Computed values

As measured, YOF (R-3m) at ambient pressure has a band gap of 7.2 eV (powder). HSE06 hybrid DFT gives rhombohedral YOF (R-3m) (at 10 GPa) a calculated band gap of 6.86 eV.
DFT-LDA gives Al2BP3 (No. 156) a calculated band gap of 0.80 eV.
r2SCAN+D4 gives AgLi3Te4F20 (No. 82) a calculated band gap of 4.27 eV.
DFT-LDA predicts that the Ca-Cu compound CaCu (No. 221) has a calculated band gap of 0.00 eV.
PBE0@PBE predicts that thallium hexafluoroarsenate (TlAsF6) (No. 148) has a calculated band gap of 7.02 eV.
DFT (PBEsol) gives the Cu-Tl-In compound CuTlIn (No. 216) a calculated band gap of 0.00 eV.
HSE06 hybrid DFT predicts that chlorine dioxide (ClO2) (No. 2) has a calculated band gap of 0.84 eV.
DD-r2SCANH with spin-orbit coupling gives AuBa2O2Br (No. 166) a calculated band gap of 4.44 eV.
r2SCAN meta-GGA predicts that cesium cyanide (CsCN) (No. 160) has a calculated band gap of 5.15 eV.
HSE06@PBE gives KZnAs (P63/mmc) (+1.5% uniaxial strain along [0001], other dimensions held) a calculated band gap of 1.16 eV.
r2SCAN meta-GGA predicts that the lithium tantalum tungsten oxide LiTaWO6 (No. 102) has a calculated band gap of 2.33 eV.
optB88-vdW gives HfSn3Se4S4 (Pm) (4 + 4 superlattice) a calculated band gap of 0.00 eV.
DFT (PBE) predicts that the sodium samarium selenide NaSmSe2 (No. 227) (remark: 4f levels left out) has a calculated band gap of 1.67 eV.
DFT (PBEsol) gives the Ba-Mg-Hg compound BaMg7Hg2 (No. 123) a calculated band gap of 0.00 eV.
HSE06 hybrid DFT predicts that BiBaO2I (No. 63) has a calculated band gap of 3.95 eV.
HSE06 hybrid DFT predicts that ordered Na0.5Li0.5Cl (No. 123) has a calculated band gap of 7.03 eV.